Laboratory data

As measured, AlH3O3 (P21/c, 56 atoms per cell, diffraction) is found to have a conventional cell volume of 413.8 Å³.
As measured, Ba4Nb14O23 (Cmmm, Z = 2, diffraction) is found to have a conventional cell volume of 1074 Å³.
CsPb2Br5 (layered tetragonal, I4/mcm, 32 atoms per cell, single crystal, 300 K, single-crystal XRD) was studied experimentally, and its conventional cell volume equals 1095 Å³.
As measured, Li3OCl (antiperovskite, Pm-3m, Z = 1) is found to have a conventional cell volume of 59.78 Å³.
As measured, LiAu3 (Pm-3m, Z = 1, diffraction) is found to have a conventional cell volume of 62.71 Å³.
SiO2 (quartz, P3221, 9 atoms per cell, powder, natural mineral in iron ore, XRD Rietveld refinement) was studied experimentally, and its conventional cell volume equals 113 Å³.
As measured, K3Co2F7 (Sr3Ti2O7 type, I4/mmm, 24 atoms per cell) is found to have a conventional cell volume of 351.3 Å³.
Mg2Ge (Fm-3m, Z = 4, 295 K, powder X-ray diffraction) was studied experimentally, and its conventional cell volume equals 261.4 Å³.
Li2O (Fm-3m, 12 atoms per cell, 300 K, neutron diffraction) was studied experimentally, and its conventional cell volume equals 97.97 Å³.
Ba2SmPaO6 (Fm-3m, 40 atoms per cell, X-ray powder camera) was studied experimentally, and its conventional cell volume equals 679.6 Å³.
As measured, Sr2Sn (Pnma, 12 atoms per cell, experimental column) is found to have a conventional cell volume of 455.4 Å³.
As measured, DyInCu2 (Fm-3m, Z = 4, diffraction) is found to have a conventional cell volume of 286.6 Å³.